Calculated properties

LaAgTeS (R-3m), positive charge carriers (holes) by r2SCAN + spin-orbit coupling -> thermoelectric power (TEP) at 600 K with doping of 1e+18 per cubic centimetre 585 μV/K, thermoelectric power (TEP) at 600 K with doping of 1e+19 per cubic centimetre 388 μV/K, thermoelectric power (TEP) at 600 K with doping of 1e+20 per cubic centimetre 199 μV/K, thermoelectric power (TEP) at 600 K with doping of 1e+21 per cubic centimetre 85 μV/K
IrZn₄ (C2/c) by r²SCAN -> CIELAB lightness L* 77, CIELAB a* -1, CIELAB yellow-blue coordinate b* 4, C*_ab 4
Sc₂Pd₂Zn (Immm) by r²SCAN -> n(Sc 3d) per atom summed over filled states 1.8, barycentre of the filled part of the Sc 3d band referenced to the Fermi energy -2.15 eV, n(Pd 4d) per atom summed over filled states 9.3, barycentre of the filled part of the Pd 4d band referenced to the Fermi energy -3.81 eV, n(Zn 3d) per atom summed over filled states 10, barycentre of the filled part of the Zn 3d band referenced to the Fermi energy -7.35 eV
ZrTaRu (Cmcm) by r²SCAN -> 11 component of the elastic stiffness tensor in Voigt notation 351 GPa, 12 component of the elastic stiffness tensor in Voigt notation 107 GPa, 13 component of the elastic stiffness tensor in Voigt notation 136 GPa, 22 component of the elastic stiffness tensor in Voigt notation 309 GPa, 23 component of the elastic stiffness tensor in Voigt notation 144 GPa, 33 component of the elastic stiffness tensor in Voigt notation 325 GPa
LuY₂N₃ (Imm2) by HSE (remark: without LO-TO splitting) -> ω_max(Γ) 560 cm^-1
MnRu3 (Imm2) by r²SCAN -> nearest-neighbour Mn–Ru distance 2.63 Å, nearest-neighbour spacing d(Ru–Ru) 2.63 Å
LaRh2Ga9 (P6/mmm) by r²SCAN -> net magnetization 0.01 μB/atom
In₂Al₃P₄Sb (R3m), (11-20) plane strained biaxially by -1% by GGA-PBEsol -> average volume per atom 23.7 Å³/atom
Ba2Al2S5 (C2/c), (110) surface, ending in BaAl over 2 S, from the bulk band edges by r2SCAN+rVV10 -> surface electron affinity (EA) 1.11 eV
TcMnOs6 (P-6m2), double counting: fixed, kelvin: 600 by PBEsol+DMFT at 600 K with a fixed double counting, paramagnetic -> energy gap from paramagnetic DMFT 0.0 eV, mass enhancement m*/m from DFT+DMFT 1.20, Sommerfeld coefficient γ per formula unit from DMFT 16.1 mJ/(mol K²), largest dynamically screened local magnetic moment along a single axis in the paramagnetic phase (DMFT) 0.50 μB, largest instantaneous local magnetic moment along one axis from DMFT 2.12 μB
B1 titanium monocarbide, uniaxial [110] strain of -1% by MEAM (force field) -> average volume per atom 10.7 Å³/atom [measured: unstrained TiC (Fm-3m): volume 10.13 Å³/atom (diffraction)]
C₁₀H₁₁NO₄ (P-1) by r2SCAN+rVV10 -> nearest-neighbour C–H distance 1.08 Å, nearest-neighbour C–O distance 1.22 Å, nearest-neighbour O–N distance 1.23 Å, nearest-neighbour spacing d(C–C) 1.38 Å